Computed values

With r2SCAN+U, we obtain for Co3V2O8 in Cmc21 a thermal expansion at 300 K (a) of 13.0 ppm/K, a thermal expansion at 300 K (b) of 5.9 ppm/K and a thermal expansion at 300 K (c) of 4.3 ppm/K. As measured, Co3V2O8 (Cmce) has a linear thermal expansion coefficient of 7.5 10⁻⁶/K (295 K).
With HSE06, we obtain for W on Ga's site in amorphous InGaZnO4 (mean over sites) (remark: this method failed its lab check; a learned potential made the glass; often metastable) a transition level above valence band (+3/+1) of 2.72 eV and a transition level below conduction band (+3/+1) of 0.01 eV.
With r2SCAN with HSE06's shift, we obtain for Ge0.2Te0.39Se0.41 glass (remark: a learned potential made the glass) a refractive index at 1550 nm of 3.303.
With r2SCAN+rVV10, we obtain for Cu-site Hg (Hg_Cu) in SrYCuSeTe2 in Cmcm (1 in 6) a substitution energy of 1.38 eV.
With r2SCAN, we obtain for BaFe2OS2 in Pmmn an elastic constant (C44) of 25.5 GPa, an elastic constant (C55) of 32.1 GPa and an elastic constant (C66) of 34.3 GPa.
With r2SCAN, we obtain for PuPt4Au in F-43m a states at the Fermi level per eV per atom of its element (Pu 6d) of 0.14, a states at the Fermi level per eV per atom of its element (Pu 5f) of 2.94, a states at the Fermi level per eV per atom of its element (Pt 5d) of 0.30 and a states at the Fermi level per eV per atom of its element (Au 5d) of 0.078.
Calculations on ε-GaSe(0001) with an orthorhombic RbO(011) overlayer with r2SCAN+rVV10 with HSE06 band edges yield a valence offset (film less substrate) of 0.823 eV and a conduction offset (film less substrate) of 2.54 eV.
Calculations on Th2PON in P3m1 with r2SCAN yield a highest phonon frequency of 601 cm-1, a highest longitudinal phonon frequency at gamma of 600 cm-1, a mean phonon frequency of 254 cm-1, a Debye temperature of the mean phonon frequency of 487 K, a widest phonon gap of 31 cm-1 and a zero point energy of 47.2 meV/atom.
With HSE06, we obtain for InAl2Ga2Sb5 in Cc a density of 5.041 g/cm³, a mean distance to the nearest neighbour of 2.677 Å, a lattice constant a of 7.630 Å, a lattice constant b of 22.03 Å, a lattice constant c of 7.629 Å and a β of the conventional cell of 109.5 °.
Calculations on orthorhombic indium monosulfide with r2SCAN+rVV10 yield a volume of 23.7 Å³/atom. In the lab, it shows a volume of 23.29 Å³/atom (diffraction).
Calculations on La4YON4 in C2/m with PBEsol yield a bulk modulus of 138 GPa.
Calculations on BaSc2Bi2 in I4/mmm with r2SCAN+rVV10 yield a states at Fermi level with spin-orbit coupling of 0.50 per eV per atom.
Calculations on Ba8Sr6Ni in R-3 with r2SCAN yield a states at the Fermi level of 0.84 per eV per atom.
With r2SCAN, we obtain for YNiZn in Pmma a formation energy of -0.42 eV/atom.
Calculations on TiNb3Ir4 in P4/mmm with r2SCAN yield a field gradient Vzz (Ti) of 0.67 ×10²¹ V/m², a field gradient's asymmetry (Ti) of 0.00, a quadrupole coupling size (Ti) of 4.02 MHz and a highest NQR line (Ti) of 0.862 MHz.
Calculations on Ta4Pt2C in Fd-3m with r2SCAN yield an electrons per atom (filled shells, Ta 5d) of 3.9, a band centre from the Fermi level (filled shells, Ta 5d) of -2.87 eV, an electrons per atom (filled shells, Pt 5d) of 8.8, a band centre from the Fermi level (filled shells, Pt 5d) of -4.44 eV, an electrons per atom (filled shells, C 2p) of 3.4 and a band centre from the Fermi level (filled shells, C 2p) of -4.43 eV.
Calculations on Sc2Rh2TeS in P-4m2 with r2SCAN+D3(BJ)-ATM yield a volume of 18.8 Å³/atom.
With r2SCAN, we obtain for 119Sn Mössbauer spectroscopy of MnAu6Sn in P4/mmm an isomer shift against CaSnO3 or SnO2 (Sn) of 2.21 mm/s.
Calculations on the (1 0 3) surface of SrMnRhGe2 in I-4m2 (top layer Rh, then Ge) with r2SCAN yield a work function of 3.86 eV.
Calculations on LuBiO4 in C2/c with r2SCAN yield a formation energy of -2.18 eV/atom.
With an independent-particle absorption spectrum (r2SCAN, shifted to HSE06's gap), we obtain for NdSb3Te6 in R-3m (remark: 4f levels left out) a computed height of the onset of absorption above the band gap of 0.30 eV, a birefringence at 589 nm of 0.787 and a refractive index at 589 nm of 5.41.
Calculations on YLuBiO2 in Cmmm (1 + 1 superlattice) with LAK yield a formation energy of -2.86 eV/atom.
Calculations on SrHfV2O8 in C2/m (+1.5% uniaxial strain along [001]) with vdW-DF2 yield a volume of 16.4 Å³/atom.
With BEEF-vdW, we obtain for Y5SiTe5 in C2/m a computed band gap of 0.00 eV.